First-principles data

| Crystal | Symmetry | System | Theory | Mean atomic volume [A^3/atom] | measured |
|---|---|---|---|---|---|
| tetragonal ordered Mg₀.₂Zn₀.₈O | I4̄, tetragonal | - | DFT (r2SCAN) | 11.8 | - |
| La4Ni2ZrTiO12 | P-1 | - | r2SCAN+U | 12.7 | - |
| orthorhombic ordered Cd₀.₅Mg₀.₅O | Cmc2₁, orthorhombic | - | DFT (r2SCAN) | 13.0 | - |
| SnRu2Se4 | P1 | - | r2SCAN+rVV10 | 19.3 | - |
| hexagonal Ba1 Cd1 Cu1 | P6̄m2, hexagonal | - | DFT (r2SCAN) | 29.4 | - |
| tetragonal Ba8 Pd5 Pt1 | I4̄, tetragonal | - | DFT (r2SCAN) | 33.5 | - |
| tetragonal In5 Sc4 Zr1 | P4/mmm, tetragonal | - | DFT (r2SCAN) | 22.2 | - |
| CsInCl3 | I4/m | - | vdW-DF3-opt2 | 31.3 | - |
| CsTa3Te3 | P63/m | - | r2SCAN+rVV10 | 30.8 | - |
| tetragonal Ge1 Ni2 Rh1 | P4/mmm, tetragonal | - | DFT (r2SCAN) | 12.1 | - |
| monoclinic S2 Sb2 Sn2 Te3 | Cm, monoclinic | - | MACE-MPA-0 (machine-learned potential) | 32.3 | - |
| rhombohedral Br6 In1 Pb2 Tl1 | R3, rhombohedral | - | r2SCAN+rVV10 | 36.6 | - |
| MAX-phase Nb₂GeC | - | - | DFT (r2SCAN) | 14.3 | - |
| orthorhombic F4 Ir1 | Fdd2, orthorhombic | - | DFT (r2SCAN) | 12.8 | - |
| tetragonal Al1 Ge1 Hf4 | P4/mcc, tetragonal | - | DFT (r2SCAN) | 19.7 | - |
| Ag2SbS3 | Imm2 | - | r2SCAN+rVV10 | 22.9 | - |
| cubic Ba2 Np1 O6 Zn1 | Fm3̄m, cubic | - | r2SCAN+U | 14.6 | - |
| trigonal Na1 Np1 O6 Os1 | P3̄1c, trigonal | - | DFT (r2SCAN) | 13.8 | - |
| orthorhombic Bi3 Ho5 | Pnma, orthorhombic | - | r2SCAN+rVV10 | 28.3 | - |
| orthorhombic As1 Bi1 Sb2 Y4 | Cmmm, orthorhombic | -2.4% (001) biaxial strain | hybrid DFT (HSE06) | 27.8 | - |
| orthorhombic Al3 Hf2 Ir3 Mg3 Zr1 | Imm2, orthorhombic | - | r2SCAN+D3(BJ)-ATM | 16.2 | - |
| tetragonal Mg6 Mn1 O8 Sr1 | P4/mmm, tetragonal | - | r2SCAN+U | 10.9 | - |
| orthorhombic Ge3 La2 Ni1 | Pmm2, orthorhombic | - | DFT (r2SCAN) | 22.3 | - |
| monoclinic Ge2 Se1 Sn1 Te2 | Cm, monoclinic | - | DFT-LDA | 26.1 | - |
| monoclinic C₁₃H₁₀N₄O₅ | C2, monoclinic | - | rVV10 | 9.6 | volume 9.89 Å³/atom (120 K, diffraction) |
| tetragonal As1 Ba1 H1 Zn1 | P4/nmm, tetragonal | - | DFT (r2SCAN) | 21.3 | - |
| Sc3RhIn3Ge2 | P-62m | - | DFT (r2SCAN) | 19.8 | - |
| triclinic C₁₁H₉BN₂F₄ | P1, triclinic | - | r2SCAN+rVV10 | 9.8 | - |
| monoclinic Ag4 Au1 In1 | P2/m, monoclinic | - | hybrid DFT (HSE06) | 18.3 | - |
| trigonal Al3 As2 Sb1 | P3m1, trigonal | - | PET-OMAD-S (machine-learned potential) | 24.9 | - |
| rhombohedral ordered Ta₀.₅Nb₀.₅C | R3̄m, rhombohedral | - | DFT (r2SCAN) | 11.2 | - |
| NaMgNpBr6 | P-31c | - | r2SCAN+rVV10 | 30.8 | - |